Calculated properties

Crystal & Space group & System & Theory & Remark & Result & expt. \\
\hline
CaCd$_{2}$P$_{2}$ & P-3m1, #164 & - & r2SCAN & - & atomic volume 22 Å³/atom & volume = 22.28 Å³/atom (diffraction) \\
TiMoSi$_{3}$C$_{5}$ & P3m1, #156 & +1% (0001) biaxial strain & HSE06 & - & calculated bandgap 0.0 eV & - \\
La$_{6}$SeCl$_{8}$ & R-3, #148 & - & r²SCAN+rVV10 & - & wavelength of the reflectance dip 620 nm; R$_{min}$ at the reflectivity dip 36 % & - \\
RbHgNpTe$_{3}$ & Cmcm, #63 & - & r²SCAN+rVV10 & - & atomic volume 36 Å³/atom & - \\
amorphous indium zinc tin oxide (Zn/(In+Zn+Sn) = 0.37, Sn/(In+Zn+Sn) = 0.17) & - & - & r²SCAN+rVV10 & a learned potential made the glass & density 6.448 g/cm3; Young's modulus (Y) 108.236 GPa; average cation coordination 5.157; average bond length d$_{avg}$ 2.090 Å; formation energy -1.709 eV atom⁻¹ & - \\
LaRhSi & P4/nmm, #129 & - & r2SCAN & - & density 6.78 g/cm3; atomization energy per atom 5.68 eV atom⁻¹; total DOS at the Fermi energy 0.166 per eV per atom & - \\
Pd$_{3}$Te$_{8}$ & R-3, #148 & - & r2SCAN & - & B$_{0}$ 65 GPa & - \\
Ta$_{2}$MoPd & P4/mmm, #123 & - & BEEF-vdW & - & atomic volume 17 Å³/atom & - \\
Ti$_{3}$Mo$_{3}$Ge$_{2}$Si & P-62m, #189 & - & r2SCAN & - & calculated bandgap 0.0 eV & - \\
Y$_{3}$GaO$_{6}$ & R3, #146 & - & HSE06 & doubtful: it includes the strain energy of another functional's geometry & E$_{f}$ -3.2 eV atom⁻¹ & - \\
Rb2Li14Pb3O14 & Immm & - & r2SCAN & - & RMS atomic displacement (Pb, a axis, 298 K) 0.063 Å; rms displacement of Pb along the b axis at 298 K 0.070 Å; root-mean-square displacement of lead along the c axis at 298 K 0.064 Å; RMS atomic displacement (O, a axis, 298 K) 0.081 Å; rms displacement of O along the b axis at 298 K 0.091 Å; root-mean-square displacement of oxygen along the c axis at 298 K 0.091 Å & - \\
BaY$_{2}$Si$_{2}$O$_{7}$F$_{2}$ & P-1, #2 & 600 K & r2SCAN & - & lattice thermal conductivity κ$_{L}$ in the a direction 1.7 W/mK; phonon thermal conductivity along b 2.0 W/mK; lattice thermal conductivity κ$_{l}$ in the c direction 1.9 W/mK & - \\